[SevenNet-0 (machine-learned potential)] ST12 Ge: V/N = 21.5 Å3/atom; vs expt.: volume 20.45 Å³/atom (diffraction)
[DFT-r2SCAN] CdSnSb2 [I-42d]: V/N = 35.0 Å3/atom
[r²SCAN+rVV10 with HSE06 band edges] β-GaTe, interstitial hydrogen atom, in the growth limit that most favours this defect: defect formation energy E^f for a mid-gap Fermi level = 1.59 eV
[r²SCAN, Reuss's bound at 300 K] NiMgP [Pnma]: BR (300 K, r2SCAN) = 119.1 GPa
[r²SCAN+rVV10] Ba2NiRh [R3m]: average Bader charge of Ba = 0.82 e, average Bader charge of Ni = -0.54 e, average Bader charge of Rh = -1.09 e
[DFT-r2SCAN] Al2ScLi3C3 [Imm2]: net magnetic moment μ = 0.00 μB per atom
[DFT-r2SCAN] RhCaBa3O6 [R-3c]: ∂Eg/∂p = -9.1 meV/GPa, theoretical dE_g/d ln V = 0.94 eV, theoretical volume deformation potential of the minimum direct band gap = 0.86 eV, logarithmic derivative of the magnetic moment with respect to volume = 0.14, hydrostatic bulk modulus = 103 GPa
[r²SCAN+rVV10] NdZn(100) (Pm-3m) on an YScO3(100) (Pnma) substrate (remark: this method failed a lab check: work of separation): work of interfacial separation = 1.49 J/m2
[DFT-r2SCAN] Co2TiHfB6 [C2/m]: formation energy = -0.70 eV atom⁻¹
[DFT-r2SCAN] AgMg3Ca2 [P6_3/mmc]: length of lattice vector a = 6.117 Å, unit-cell parameter c = 9.624 Å, density = 2.779 g/cc, average nearest-neighbour interatomic distance = 3.136 Å, minimum atomic pair distance r_min = 2.966 Å
[DFT-r2SCAN] Hf2Au6Ga [C2/m]: abs. cross section per particle volume (small sphere in water, 400–700 nm) = 14 μm²/μm³, abs. cross section per particle volume (small sphere in water, 700–1350 nm) = 4.7 μm²/μm³
[DFT-r2SCAN] SnCuLaS3 [P2_1/m], 119Sn Mössbauer spectroscopy: isomer shift (IS) at the Sn site relative to CaSnO3 or SnO2 = 3.77 mm/s, QS(Sn) = 1.50 mm/s, principal component of the electric field gradient at the tin site = -18.1 ×10²¹ V/m², EFG asymmetry parameter η at the Sn site = 0.05
[DFT-PBEsol] PdCoTi4 [Cmmm]: wavenumber of the lowest-lying optical phonon at the Brillouin zone centre (negative if imaginary) = 119.2 1/cm
[DFT-r2SCAN] Hg3SnSe2Te2 [Cmm2]: V/N = 32.3 Å3/atom
[DFT-r2SCAN] ZnCdMg30O32 [P4/mmm] (remark: without LO-TO splitting): highest Γ-point phonon frequency = 653 1/cm
[HSEsol] cotunnite-type MnF2 [Pnma], (001) slab, thickness t = 6.9 Å (remark: not the ground state): surface electron affinity (EA) = 3.16 eV
[DFT-HSE06] CuNiIrBa [R3m], biaxially strained by -0.8% in the (0001) plane: wavenumber of the lowest-lying optical phonon at the Brillouin zone centre (negative if imaginary) = 47.87 1/cm
[DFT-HSE06] RuMnBa2O6 [C2/m]: largest sphere-integrated Mn moment magnitude = 3.30 μ_B, largest sphere-integrated Ru moment magnitude = 1.53 μ_B, largest sphere-integrated O moment magnitude = 0.16 μ_B
[r²SCAN shifted to the HSE06 gap] LiAc(CN2)2 [P21/m]: direct absorption onset at α = 1 μm⁻¹ = 4.93 eV, theoretical onset–gap separation (E_onset − E_gap) = 0.45 eV, direct absorption onset at α = 10 μm⁻¹ = 5.47 eV, direct-transition absorption coefficient α(589 nm) = 0.00 per μm, maximum theoretical PV efficiency for a 0.5-micrometer-thick absorber (direct absorption only) = 0.0 %
[r²SCAN+rVV10] Co2MnSi(110) (Fm-3m) on a Gd2O3(110) (Ia-3) substrate: shortest interatomic distance across the interface = 1.86 Å, interface dipole barrier = 1.79 eV
[r²SCAN+rVV10] ZnLaSb [P3m1]: D(EF) = 0.025 per eV per atom
[r²SCAN+rVV10] GaYTl2Br6 [R3]: principal component of the electric field gradient at the yttrium site = 0.92 ×10²¹ V/m², EFG asymmetry parameter η at the Y site = 0.00, principal component of the electric field gradient at the gallium site = 1.21 ×10²¹ V/m², EFG asymmetry parameter η at the Ga site = 0.00, magnitude of the Ga quadrupole coupling constant = 4.99 MHz, highest-frequency Ga NQR line = 2.50 MHz
[HISS+SOC] NbTaAl2S8 [Immm]: V/N = 19.9 Å3/atom
[HSE06 + spin-orbit coupling] InAs0.3125P0.6875/In0.8125Al0.1875As0.625P0.375 heterojunction, pseudomorphic on InP(001): conduction band discontinuity ΔEc (positive if higher in In0.8125Al0.1875As0.625P0.375) = 0.116 eV, valence band discontinuity ΔEv (positive if higher in InAs0.3125P0.6875) = -0.028 eV, theoretical energy gap of InAs0.3125P0.6875 = 1.020 eV, theoretical energy gap of In0.8125Al0.1875As0.625P0.375 = 1.108 eV
[DFT-r2SCAN] Ru, uniaxial strain ε = -1.5% along [0001]: wavenumber of the lowest-lying optical phonon at the Brillouin zone centre (negative if imaginary) = 204.1 1/cm
[rVV10] CdSnTe2 [P3m1], biaxially strained by +3% in the (0001) plane: wavenumber of the lowest-lying optical phonon at the Brillouin zone centre (negative if imaginary) = 12.85 1/cm
[r²SCAN+rVV10 shifted to the HSE06 gap] Pb2CdO2Cl2 [C2/m]: index of refraction for 589 nm light polarized perpendicular to the bc-plane = 2.19, index of refraction along c at a wavelength of 589 nm = 2.19, b-axis refractive index at 589 nm = 2.24
[r²SCAN+U] PuTl2O2Cl4 [C2/m]: formation energy = -1.76 eV atom⁻¹
[DFT-HSE06] sapphire (Al2O3), lanthanum dopant on an aluminum site neighboring a zinc dopant on an aluminum site (remark: the host may rearrange around La_Al–Zn_Al(+2)): (+/2+) thermodynamic transition level above the valence band edge = 0.39 eV, (+/2+) thermodynamic transition level below the conduction band edge = 7.72 eV
[SevenNet-l3i5+D3(BJ) (machine-learned potential)] PtSn3S8 [P2/m], two-dimensional (2D) nanosheet, 1L nanosheet: energy of cleavage = 0.39 J/m2
[vdW-DF3-opt1] In8N3As5 [I-4m2]: mean density of states in a window of roughly ±0.4 eV centred on EF = 0.240 states/eV per atom
[r²SCAN+rVV10] Ga4SbAs3 [P-43m]: EFG asymmetry parameter η at the As site = 0.00, magnitude of the As quadrupole coupling constant = 19.5 MHz, highest-frequency As NQR line = 9.73 MHz